First-principles data

Q: What does r2SCAN+rVV10 give for orthorhombic CsCuS (space group Cmcm)?
A: The volume is 33 Å³/atom.

Q: What does r2SCAN+rVV10 give for NdYb3S6 (space group P21/m) (remark: 4f levels left out)?
A: The calculated energy band gap is 0.0 eV.

Task: estimate the r²SCAN result for FeV2Se4 (space group Cm).
Answer: √⟨u²⟩ per Cartesian component for Fe at 298 K 0.104 angstrom, √⟨u²⟩ per Cartesian component for V at 298 K 0.085 angstrom and √⟨u²⟩ per Cartesian component for Se at 298 K 0.083 angstrom

Q: What does r2SCAN+U give for monoclinic U2ClF6 (space group C2/m)?
A: The distance to the convex hull is 28 meV/atom and the volumetric mass density is 7.21 g/cm³.

Task: estimate the HSE06 result for orthorhombic K2Hg3Ge2Se8 (space group Aea2).
Answer: calculated energy band gap 1.6 eV

Task: estimate the r²SCAN result for full-Heusler Ru2TiSn.
Answer: √⟨u²⟩ per Cartesian component for Ru at 298 K 0.055 angstrom, √⟨u²⟩ per Cartesian component for Ti at 298 K 0.062 angstrom and √⟨u²⟩ per Cartesian component for Sn at 298 K 0.056 angstrom

Q: What does GGA-PBEsol give for TaNb2VN4 (space group Pmm2)?
A: The volume is 10 Å³/atom.

Q: What does LDA give for hexagonal Mg3N2 (space group P63/mmc) (-2.25% isotropic strain within the (0001) plane)?
A: The volume is 12 Å³/atom.

Q: What does GGA-PBEsol give for spinel Ge3N4?
A: The softest optical mode frequency at q = 0 (negative if unstable) is 149.0 1/cm, the orientationally averaged electronic relative permittivity ε_r,∞ is 6.931, the mean long-wavelength refractive index is 2.633 and the signed birefringence (n_ε − n_ω) is 0.000.
When Ge3N4 (Fd-3m) is measured, the refractive index is 2.4 (Brillouin scattering combined with laser ultrasonics).

Task: estimate the r2SCAN+D3(BJ) result for rhombohedral Ba3Lu4O9 (space group R32) (-1% isotropic strain within the (0001) plane).
Answer: orientationally averaged electronic relative permittivity ε_r,∞ 4.044, mean long-wavelength refractive index 2.011 and signed birefringence (n_ε − n_ω) 0.052

Task: estimate the r²SCAN result for HfTi3Sb2As2 (space group P3m1) (remark: metallic, and in good metals electrons carry most of the heat).
Answer: bulk/shear modulus ratio 1.71, longitudinal speed of sound 5.19 km/s, S-wave velocity V_S 2.98 km/s, mean acoustic wave velocity 3.31 km/s, θ_D 364 K and minimum phonon thermal conductivity 0.85 W/m·K

Task: estimate the HSE06 result for trigonal Rb3Ag2CrCl9 (space group P-3m1).
Answer: calculated single-spin-channel band gap 2.31 eV

Q: What does HSE06 + SOC give for n-type conduction in orthorhombic SrAg2GeSe4 (space group I222)?
A: The maximum power factor per unit relaxation time (PF/τ) at 300 K is 11 ×10¹⁰ W/(m K² s), the maximum power factor per unit relaxation time (PF/τ) at 600 K is 26 ×10¹⁰ W/(m K² s) and the maximum power factor per unit relaxation time (PF/τ) at 900 K is 39 ×10¹⁰ W/(m K² s).

Task: estimate the vdW-DF2 result for Tl3PS4 (space group Pnma).
Answer: volume 31 Å³/atom
When it is measured, the volume is 26.53 Å³/atom (diffraction).

Task: estimate the r²SCAN result for orthorhombic Ag4GaSn (space group Imma).
Answer: ⟨q_Bader⟩(Ag) -0.13 e, ⟨q_Bader⟩(Ga) 0.30 e and ⟨q_Bader⟩(Sn) 0.21 e

Task: estimate the r²SCAN result for orthorhombic CrFe5Ir6 (space group Immm).
Answer: ρλ along the worst axis 27.4 ×10⁻¹⁶ Ω m²